DFT results

When Be2SiS4 in Pmn2_1 is calculated with r²SCAN+rVV10, the calculated bandgap energy is 3.4 eV.

We ran MS2 on BaTiPb2O6 in F-43m and found that its calculated bandgap energy is 2.1 eV.

We ran HSE06 on a (1 0 0)-oriented surface of Y2Sc2AlN5 in C2/m (slab thickness = 18.8 Å) and found that its calculated bandgap energy is 0.4 eV.

When C7H5N5O3 in Pnma is calculated with HSE06, the calculated bandgap energy is 2.5 eV.

We ran HSE06 on FrRb2Ag3As2 in R-3m and found that its calculated bandgap energy is 1.8 eV.

When C8H8Br4 in P21/c (at 0.5 GPa) is calculated with r²SCAN+D3(BJ), the calculated bandgap energy is 3.5 eV.

When Li2PbNpO6 in R3 is calculated with r²SCAN, the calculated bandgap energy is 1.2 eV.

We ran LDA on RbYS2 in R-3m (under 0.5 GPa) and found that its calculated bandgap energy is 2.0 eV. As measured, RbYS2 (R-3m) has a band gap of 4.04 eV (doped, band edge in photoluminescence excitation).

We ran r²SCAN on Ca2Rh3AuSn4 in P-4m2 and found that its calculated bandgap energy is 0.0 eV.

When Tl2Y2TiS6 in C2/m is calculated with r²SCAN+rVV10, the calculated bandgap energy is 0.9 eV.

When SrLa2Si2O8 in R-3m is calculated with HSE06, the calculated bandgap energy is 5.5 eV.

We ran sX-LDA on CuAlS2 in P-4m2 (at 9 GPa) and found that its calculated bandgap energy is 2.8 eV. When CuAlS2 (chalcopyrite, I-42d) at ambient pressure is measured, the band gap is 3.5 eV.

We ran evGW0@PBEsol on strontium acetylide in C2/m and found that its calculated bandgap energy is 4.4 eV.

When a configurationally random alloy of Ba0.969Ru0.031O in Fm-3m is calculated with HSE06, the calculated bandgap energy is 1.6 eV.

We ran HSE06 on KCd(CO3)F in P-6c2 and found that its calculated bandgap energy is 4.9 eV. Experiment gives KCd(CO3)F (P-6m2) an optical gap of 5.11 eV (powder, diffuse reflectance).

We ran r²SCAN on EuNpO4 in R-3m and found that its calculated bandgap energy is 0.0 eV.

We ran HSE06+D3(BJ) on a two-dimensional structure of ordered W0.5Mo0.5S2 in Cmm2 (2-layer stack) and found that its calculated bandgap energy is 1.8 eV. Experimentally, W0.5Mo0.5S2 (alloy, P63/mmc) has a band gap of 2.2 eV (1 layer, 300 K, scanning tunnelling spectroscopy).

When ordered CaMg2Se1.5S1.5 in P2/m (superlattice with a 1 + 1 repeat) is calculated with DD-RSH-CAM, the calculated bandgap energy is 3.9 eV.

We ran HSE06 on SrGa2I6 in R3 and found that its calculated bandgap energy is 3.4 eV.

When Fe4Co3Rh in P4/mmm is calculated with HSE06, the calculated bandgap energy is 0.0 eV.

When Y4AlGa3O12 in P-1 is calculated with LDA, the calculated bandgap energy is 4.3 eV.

When ordered ZrSe1.5Te0.5 in P3m1 (in the unit cell of Pt2Se3Te) is calculated with r²SCAN+D3(BJ), the calculated bandgap energy is 0.0 eV.

We ran GW (G0W0@r²SCAN) on BaSnF4 in P4/nmm and found that its calculated bandgap energy is 5.8 eV.

When LiSb3O4Cl2 in Amm2 (+2% biaxial strain in the (100) plane) is calculated with PBEsol, the calculated bandgap energy is 1.9 eV.